PdNbSe5 (Cmcm)
functional: r²SCAN+rVV10
volume per atom: 22.5 Å3/atom

Sr5Si3 (I4/mcm)
functional: r²SCAN
magnetic moment per atom: 0.00 μB/atom

Lu2CuS2O14Te2 (P-1)
functional: r²SCAN+U
maximum spin moment within an atomic sphere: 0.73 μ_B

PdFeZr2Sb2 (I-42d)
functional: r²SCAN shifted to the HSE06 gap
n∞: 4.13
optical permittivity ε_opt: 17.1
refractive index at 589 nm: 6.25
static electronic birefringence: 0.007
birefringence at a wavelength of 589 nm: 0.072
photon energy at which the direct absorption coefficient reaches 1 μm⁻¹: 1.83 eV

CrMn2NaCl8 (P2/m)
functional: r²SCAN+U
calculated minimum direct band gap: 1.49 eV

Ba2LaNbO6 (I4/m)
functional: PBEsol
volume per atom: 15.9 Å3/atom
expt.: Ba2LaNbO6 (C2/m): volume = 16.10 Å³/atom (diffraction)

In4MgSr (Immm)
functional: r²SCAN
volume per atom: 27.7 Å3/atom

Li4ZrS4 (I-42m)
functional: HSE06
lowest zone-center optical phonon frequency (negative if imaginary): 119.7 cm⁻¹

CdLaAg2 (R-3m)
functional: r²SCAN
lowest zone-center optical phonon frequency (negative if imaginary): 43.63 cm⁻¹

Ca3Au4 (R-3), (11-20) surface
functional: r²SCAN
surface formation energy: 0.80 J/m^2

PaCrSb2O8 (Cmmm)
functional: r²SCAN+U
calculated energy gap: 0.00 eV

C18H10Cr2O6 (P2_1/c)
functional: r²SCAN+rVV10
dNN(H–C): 1.08 Å
dNN(C–O): 1.16 Å
shortest C–C bond length: 1.40 Å
dNN(Cr–C): 1.82 Å